Calculated properties

ScCu in Cmcm by r2SCAN -> volume 17.5 Å3/atom; vs lab value: ScCu (Pm-3m): volume = 17.26 Å³/atom (diffraction)
Na₃LiTi₂Se₆ in C2/m by r2SCAN -> volume 21.6 Å3/atom
Nb₅Ru in P4/mmm, uniaxial strain ∥ [100]: +1.6% by r2SCAN -> volume 17.3 Å3/atom
orthorhombic lanthanum scandate by SCAN+rVV10 -> volume 13.2 Å3/atom; vs lab value: volume = 13.31 Å³/atom (diffraction)
Y₂Co₅B₂ in Cmcm by r2SCAN -> volume 12.3 Å3/atom
CoPt₅ in Amm2 by EAM (force field) -> volume 14.5 Å3/atom
CoNi₃Si₂ in Pmn2₁ by r2SCAN -> volume 10.6 Å3/atom
TlAsO₂ in Pca2₁ by r²SCAN+rVV10 -> volume 18.2 Å3/atom
ScAgSe₂ in P4̄2₁m by PBEsol -> volume 21.0 Å3/atom
Pd₂InF₈ in C2/m, uniaxial strain ∥ [010]: +0.5% by HSE06 -> volume 14.3 Å3/atom
MgTi₂O₄ in Cmcm, (001)-plane biaxial strain: +3% by PET-OMAD-S (machine-learned potential) -> volume 10.0 Å3/atom
ScAgTe₂ in R3m by SevenNet-0 (machine-learned potential) -> volume 29.8 Å3/atom
CdI2-type titanium ditelluride, uniaxial strain ∥ [112̄0]: +0.5% by vdW-DF2 -> volume 31.4 Å3/atom; vs lab value: unstrained TiTe2 (P-3m1): volume = 26.76 Å³/atom (diffraction)
hexagonal niobium disilicide by revPBE -> volume 14.9 Å3/atom; vs lab value: volume = 14.60 Å³/atom (diffraction)
Sn₃SeS₅ in P3m1, (0001)-plane biaxial strain: +0.75% by HSE06+D3(BJ) -> volume 22.4 Å3/atom
Mn₂Pu₃N₆ in I4/mmm by r2SCAN -> volume 12.1 Å3/atom